First-principles data

formula & space group & case & functional & remark & result & measured \\
\hline
HfRu$_{2}$Zn & P4/mmm, no. 123 & - & DFT-r2SCAN & - & calculated band gap 0.00 eV & - \\
Cs2Hg2UTe4 & P2/m & - & r2SCAN+rVV10 & - & energy above hull 1 meV/atom; cohesive energy 3.00 eV/atom; density 6.74 g/cm³ & - \\
NpPO$_{4}$ & P2$_{1}$/c, no. 14 & - & DFT-r2SCAN & - & energy above hull 0.0 meV/atom; cohesive energy 6.29 eV/atom; density 7.34 g/cm³; formation energy with spin-orbit coupling -3.066 eV/atom & - \\
Ca$_{6}$Mg$_{2}$O & Fm-3m, no. 225 & - & DFT-r2SCAN & - & nearest neighbours (Ca–O) 2.46 Å; nearest neighbours (Ca–Mg) 3.62 Å & - \\
TaMoPt$_{2}$ & Cmmm, no. 65 & - & PET-OMAD-S (machine-learned potential) & - & formation energy -0.50 eV per atom & - \\
Y6As2PSe3 & C2/m & - & DFT-r2SCAN & - & resistivity times mean free path along worst axis 27.0 ×10⁻¹⁶ Ω m² & - \\
Cs$_{3}$ReO$_{5}$ & Cmcm, no. 63 & hole carriers & HSE06 with spin–orbit coupling & The holes are so heavy that they may hop rather than move in bands, which the calculation assumes & Seebeck coefficient at 600 K (doping 1e+18 per cm³) 828 μV/K; Seebeck coefficient at 600 K (doping 1e+19 per cm³) 630 μV/K; Seebeck coefficient at 600 K (doping 1e+20 per cm³) 431 μV/K; Seebeck coefficient at 600 K (doping 1e+21 per cm³) 229 μV/K & - \\
Cd$_{4}$ZnS$_{5}$ & R3m, no. 160 & - & DFT-r2SCAN & - & mean phonon frequency (Cd) 101 cm-1; mean phonon frequency (Zn) 128 cm-1; mean phonon frequency (S) 251 cm-1 & - \\
Cd$_{3}$HgSeTe$_{3}$ & Cm, no. 8 & - & DFT-PBEsol & - & volume 32.7 Å³ per atom & - \\
NaGdMgWO6 & P21 & - & r2SCAN and HSE06 & - & strongest infrared line 347 cm-1; strongest infrared line's intensity 893 km/mol; total infrared intensity 8900 km/mol; highest polar longitudinal frequency 900 cm-1 & - \\
Ir$_{4}$PtIn$_{5}$ & P4/mmm, no. 123 & - & DFT-r2SCAN & - & elastic constant (C11) 290 GPa; elastic constant (C12) 119 GPa; elastic constant (C13) 164 GPa; elastic constant (C33) 242 GPa; elastic constant (C44) 73.4 GPa; elastic constant (C66) 70.6 GPa & - \\
RbCr$_{3}$S$_{3}$ & P6$_{3}$/m, no. 176 & - & r2SCAN with spin–orbit coupling & - & magnetic anisotropy constant -0.32 MJ/m³; magnetic anisotropy energy -0.10 meV per magnetic atom & - \\
HgZn$_{2}$S$_{3}$ & Cc, no. 9 & - & DFT-r2SCAN & - & formation energy -0.71 eV per atom & - \\
ScNbO$_{4}$ (scandium niobate) & C2/c, no. 15 & - & SevenNet-0 (machine-learned potential) & - & volume 11.4 Å³ per atom & - \\
Mg4NiZn3 & P4/mmm & - & DFT-r2SCAN & - & plasma frequency 6.65 eV; rms Fermi velocity 9.11 ×10⁵ m/s; resistivity times mean free path 11.0 ×10⁻¹⁶ Ω m²; lowest plasma frequency 5.84 eV; highest plasma frequency 7.02 eV; resistivity times mean free path along best axis 10.2 ×10⁻¹⁶ Ω m² & - \\
Cu5Ge & R32 & - & DFT (LDA) & - & density of states within about 0.2 eV of the Fermi level 0.276 states/eV per atom & - \\
Li2S2O7 & Pnma & - & DFT-r2SCAN & - & nearest neighbours (S–O) 1.44 Å; nearest neighbours (Li–O) 1.95 Å & - \\
melt-quenched amorphous Zn-Ge-Ga-W-O (cation ratio Zn:Ge:Ga:W = 48:30:12:10) & - & - & r2SCAN+rVV10 & a learned potential made the glass & electronic dielectric constant 3.55; static dielectric constant 11.2 & - \\
ZrS$_{2}$Br$_{2}$ & C2/m, no. 12 & - & diffusion Monte Carlo on cohesion (with LDA's fixed nodes, against r2SCAN+rVV10) & - & correction by diffusion Monte Carlo to the cohesive energy -0.08 eV per atom & - \\
La2Pd & R-3m & - & DFT-r2SCAN & doubtful: it relaxed to a cell whose proportions differ from the given one's by over 8% & formation energy -0.48 eV per atom & - \\
amorphous Sb15Si14Se71 & - & - & r2SCAN+rVV10 & a learned potential made the glass & harmonic heat capacity (100 K) 0.213 J/(g K); harmonic heat capacity (150 K) 0.253 J/(g K); harmonic heat capacity (200 K) 0.275 J/(g K); harmonic heat capacity (250 K) 0.288 J/(g K); harmonic heat capacity (300 K) 0.296 J/(g K); harmonic heat capacity (400 K) 0.305 J/(g K) & - \\
KNa$_{2}$ZnH$_{5}$ & Immm, no. 71 & - & r2SCAN+D4 & without LO-TO splitting & highest zone-center phonon frequency 1283 cm⁻¹ & - \\
K$_{3}$Bi$_{3}$HfSe$_{8}$ & R-3m, no. 166 & - & r2SCAN+rVV10 & - & rms displacement at 298 K (Se, c) 0.109 Å; rms displacement at 298 K (Se, perpendicular to c) 0.105 Å & - \\
GeVO$_{4}$ & Cmmm, no. 65 & - & r2SCAN+U & - & rms displacement at 298 K (O, a) 0.065 Å; rms displacement at 298 K (O, b) 0.067 Å; rms displacement at 298 K (O, c) 0.058 Å & - \\
Zr$_{8}$S$_{3}$ & C2/m, no. 12 & - & DFT-r2SCAN & - & states at the Fermi level per eV per atom of its element (Zr 4d) 0.95; states at the Fermi level per eV per atom of its element (S 3p) 0.062 & - \\
C$_{3}$H$_{10}$Cu$_{2}$N$_{14}$ & P-1, no. 2 & - & r2SCAN+rVV10 & - & electrons per atom (filled shells, Cu 3d) 9.3; band centre from the valence band top (filled shells, Cu 3d) -2.42 eV; electrons per atom (filled shells, C 2p) 2.9; band centre from the valence band top (filled shells, C 2p) -5.68 eV; electrons per atom (filled shells, N 2p) 3.3; band centre from the valence band top (filled shells, N 2p) -5.34 eV & - \\
MgGeTeO$_{6}$ & P-31c, no. 163 & F-on-O substitution & r2SCAN with HSE06 band edges & - & transition level above valence band (+1/0) 3.73 eV; transition level below conduction band (+1/0) 1.00 eV; transition level above valence band (0/-1) 3.88 eV; transition level below conduction band (0/-1) 0.85 eV & - \\
hexagonal lanthanum oxysulfide & P-3m1, no. 164 & +3% equibiaxial strain in (0001) & DFT-r2SCAN & - & lattice constant a 4.176 Å; lattice constant c 6.778 Å; density 5.546 g/cm³; mean distance to the nearest neighbour 2.495 Å; shortest distance from O to its first shell of neighbours 2.350 Å; longest distance from O to its first shell of neighbours 2.489 Å & unstrained La2O2S (P-3m1): a = 4.052 Å (powder XRD), density 5730 kg/m³ \\
ZnCd$_{3}$SeTe$_{3}$ & R3m, no. 160 & - & PET-OMAD-S (machine-learned potential) & without LO-TO splitting & highest zone-center phonon frequency 187 cm⁻¹ & - \\
cubic Cu$_{2}$O(110) covered by tetragonal PbBrF(001) & - & - & r2SCAN+rVV10 & - & shortest distance across 2.33 Å & - \\
EuGe$_{3}$I$_{8}$ & P3m1, no. 156 & - & r2SCAN+rVV10 & - & volume 37.2 Å³ per atom & - \\
melt-quenched amorphous Al$_{2}$HfO$_{5}$ & - & Ru-on-Al substitution, site-averaged & DFT-HSE06 & this method failed its lab check; a learned potential made the glass & transition level above valence band (+3/+2) 0.37 eV; transition level below conduction band (+3/+2) 5.36 eV; transition level above valence band (+2/+1) 1.34 eV; transition level below conduction band (+2/+1) 4.39 eV; transition level above valence band (+1/0) 2.49 eV; transition level below conduction band (+1/0) 3.24 eV & - \\